Simulation summary

BaSr2VF8 (P2/m) / r2SCAN+SOC / magnetocrystalline anisotropy K 0.054 MJ/m³ / MAE 0.064 meV per magnetic atom
La3SbO3 (C2/m), substitutional Cl impurity at the O site, atomic position 4i: 0.06, 0, 0.2 / hybrid DFT (HSE06) / transition level ε(0/+1) measured from the VBM 0.58 eV / transition level ε(0/+1) measured down from the CBM 0.72 eV
C6H14Fe2N4O4S2 (P-1) / r2SCAN+rVV10 / volume per atom 10.3 Å³ per atom [lab value: volume = 11.21 Å³/atom (273 K, diffraction)]
TiW (P21/m) / DFT (r2SCAN) / elastic constant C11 295 GPa / elastic constant C12 160 GPa / elastic constant C13 165 GPa / elastic constant C22 296 GPa / elastic constant C23 154 GPa / elastic constant C33 252 GPa